DFT results

CsTe2O6 (R-3m, no. 166) by r²SCAN => volume 15.8 Å³/atom; vs experiment: volume 15.51 Å³/atom (110 K, diffraction)
CdGeO3 (C2/c, no. 15) by HSE06 => volume 13.2 Å³/atom; vs experiment: volume 13.41 Å³/atom (diffraction)
SrTa2O6 (C2/c), no spin by PBE => volume 13.6 Å³/atom; vs experiment: SrTa2O6 (Pnma): volume 13.12 Å³/atom (diffraction)
fcc Ag, -2% biaxial strain in the (001) plane by PET-OMat-S (machine-learned potential) => volume 17.7 Å³/atom; vs experiment: unstrained Ag (Fm-3m): volume 17.05 Å³/atom (293 K, diffraction)
LiMnSb (P4/nmm) by r²SCAN+rVV10 => volume 22.2 Å³/atom
bct In, +2.4% uniaxial strain along [100] by LDA => volume 25.0 Å³/atom; vs experiment: unstrained In (I4/mmm): volume 25.49 Å³/atom (diffraction)
Li4MnVO8 (F-43m, no. 216) by r²SCAN => volume 9.9 Å³/atom
MgZrPt (F-43m, no. 216) by PBEsol => volume 21.0 Å³/atom
UNi2B2C (I4/mmm, no. 139) by r²SCAN => volume 10.8 Å³/atom
CsMgBr3 (P6_3/mmc, no. 194) by r²SCAN => volume 33.3 Å³/atom
Th3Mn2Co2Si4 (Immm, no. 71) by r²SCAN => volume 18.5 Å³/atom
KPaO3 (Pm-3m) by r²SCAN => volume 16.5 Å³/atom
Ba8HfSn7O24 (P4/mmm, no. 123) by r²SCAN => volume 14.2 Å³/atom
griceite (LiF), +1% uniaxial strain along [001] by PBEsol => volume 8.1 Å³/atom; vs experiment: unstrained LiF (Fm-3m): volume 8.17 Å³/atom (diffraction)
cubic CdSe (F-43m, no. 216), at 3 GPa by PBEsol => volume 26.7 Å³/atom; vs experiment: CdSe (P63mc) at ambient pressure: volume 28.05 Å³/atom (diffraction)
Hf3Zr3N4O6 (Cm, no. 8) by MACE-MPA-0 (machine-learned potential) => volume 14.4 Å³/atom
Tl3PbCl5 (P2_12_12_1, no. 19) by r²SCAN+rVV10 => volume 28.6 Å³/atom; vs experiment: Tl3PbCl5 (P41): volume 29.56 Å³/atom (diffraction)
BaZr(BO3)2 (P6_3/m, no. 176) by r²SCAN+rVV10 => volume 13.0 Å³/atom; vs experiment: BaZr(BO3)2 (R3c): volume 13.07 Å³/atom (diffraction)
YCo3B2 (P6/mmm) by PET-OMAD-S (machine-learned potential) => volume 10.5 Å³/atom; vs experiment: volume 11.18 Å³/atom (diffraction)
rock-salt BaTe (Fm-3m), -2% biaxial strain in the (001) plane by r²SCAN => volume 42.5 Å³/atom; vs experiment: unstrained BaTe (Fm-3m): volume 42.62 Å³/atom (diffraction)
c-BN, -0.5% biaxial strain in the (111) plane by r²SCAN => volume 5.8 Å³/atom; vs experiment: unstrained BN (F-43m): volume 5.91 Å³/atom (diffraction)
CrCl2 (P4/mbm, no. 127) by r²SCAN => volume 28.8 Å³/atom; vs experiment: CrCl2 (Pnnm): volume 22.88 Å³/atom (diffraction)
ZnAl2S4 (Fd-3m, no. 227) by PBEsol => volume 17.7 Å³/atom; vs experiment: volume 17.88 Å³/atom (diffraction)
ZnCSe3 (R-3c, no. 167) by RPBE => volume 22.8 Å³/atom
TmCuGaO4 (R3m, no. 160) by r²SCAN => volume 11.9 Å³/atom
orthorhombic CaTiO3 (Pnma, no. 62) by HSE06 => volume 11.1 Å³/atom; vs experiment: volume 11.18 Å³/atom (diffraction)
LaNi4Cd (Cmmm) by r²SCAN => volume 15.7 Å³/atom
B3 BeTe, -1.6% biaxial strain in the (001) plane by PET-MAD-S 1.6 (machine-learned potential) => volume 22.2 Å³/atom
W2ReFe2 (R-3m, no. 166) by r²SCAN => volume 14.2 Å³/atom
rock salt ScN, at 4 GPa by PBEsol => volume 10.9 Å³/atom; vs experiment: ScN (Fm-3m) at ambient pressure: volume 10.94 Å³/atom (diffraction)
Mg3UN4 (I4/mmm, no. 139) by PBE => volume 11.6 Å³/atom
La3Ti2N5Cl2 (I4/mmm, no. 139) by r²SCAN => volume 16.1 Å³/atom